Crystal	Space group	System	Method	Remark	Result	observed
rhombohedral Ba2NH	R-3m	-	r2SCAN meta-GGA	-	in-plane (ab) hole effective mass 1.4 m0; c-axis hole effective mass 1.3 m0	-
monoclinic Cu2O4Se	-	T = 600 K	r2SCAN meta-GGA	-	lattice heat conductivity 2.0 W/m·K; k_L (no isotope scattering) 2.0 W/m·K; lattice thermal conductivity at a crystallite size of 100 nm 1.6 W/m·K; thermal diffusivity α (lattice only) 0.64 mm²/s; heat capacity at constant volume (C_v) 3.05 MJ/(m³ K); heat-capacity-weighted mean anharmonic linewidth relative to frequency (%) 4.3	-
MoPt4	I4/mmm	(110) surface, 5.8 Å film	HSE06 hybrid DFT	-	average DOS within approximately ±0.2 eV of the Fermi level 0.796 states/eV per atom	-
orthorhombic MnBa2Se3	Pnma	T = 600 K	r2SCAN+rVV10	-	50% quantile of the κ_L-weighted phonon frequency distribution 37 cm⁻¹; 90% quantile of the κ_L-weighted phonon frequency distribution 88 cm⁻¹	-
monoclinic PdN2O6	P2_1/c	-	r2SCAN+rVV10 and r2SCAN	-	Fröhlich α (electrons) 2.97; effective longitudinal optical phonon frequency 86 meV	-
B1 CdS	-	+1% (110) biaxial strain	MACE-MPA-0 (machine-learned potential)	-	lowest q = 0 optical phonon frequency ν_opt (minus sign if imaginary) 99.42 cm⁻¹	-
SrWO4 (112) (I4_1/a)/KPrTe2 (0001) (R-3m)	-	-	r2SCAN+rVV10	-	interfacial work of separation 0.308 J/m²; minimum distance across the interface d_min 2.51 Å; dipole potential step across the interface 0.368 eV	-
monoclinic V2EuK3O8	P2_1/m	-	r2SCAN meta-GGA	-	elastic stiffness constant C46 0.0 GPa	-
cubic HfPbO3	-	-	HSE06 hybrid DFT	-	calculated energy band gap 3.55 eV	HfPbO3 (perovskite, Pbam): band gap 3.4 eV (optical measurement)
monoclinic Na4H2O2BrCl	Pm	-2% [010] uniaxial strain	DFT (PBEsol)	-	lowest q = 0 optical phonon frequency ν_opt (minus sign if imaginary) 64.37 cm⁻¹	-
monoclinic ordered Sc0.25Ga0.75N	Cm	substitutional holmium on the scandium site	r2SCAN with HSE06 band edges	4f levels left out	(+/0) charge transition level above the VBM 0.27 eV; (+/0) charge transition level below the CBM 3.12 eV	-
tetragonal CrMnAsO6	P4_2nm	-	r2SCAN+U	-	T_Curie 72 K; T_ord (mean field) 120 K; Θ_CW -123 K; magnon band width 31 meV	-